CeMo2CSi2 (P4/mmm): calculated and measured properties

Lattice constant a
- calculated, GGA-PBEsol: 4.183 Å
- calculated, r²SCAN: 4.212 Å
- lab: 4.213 Å (tetragonal CeCr2Si2C-type)

Lattice constant c
- calculated, r²SCAN: 5.335 Å
- calculated, GGA-PBEsol: 5.297 Å
- lab: 5.376 Å (tetragonal CeCr2Si2C-type)

Band gap
- calculated, PW91: 0.00 eV
- calculated, GGA-PBE: 0.00 eV
- calculated, GGA-PBEsol: 0.00 eV
- calculated, r²SCAN: 0.00 eV
- lab: 0 eV (a metal, no gap)